| Element | First electron affinity (eV) |
|---|---|
| hydrogen | 0.75 |
| helium | unbound |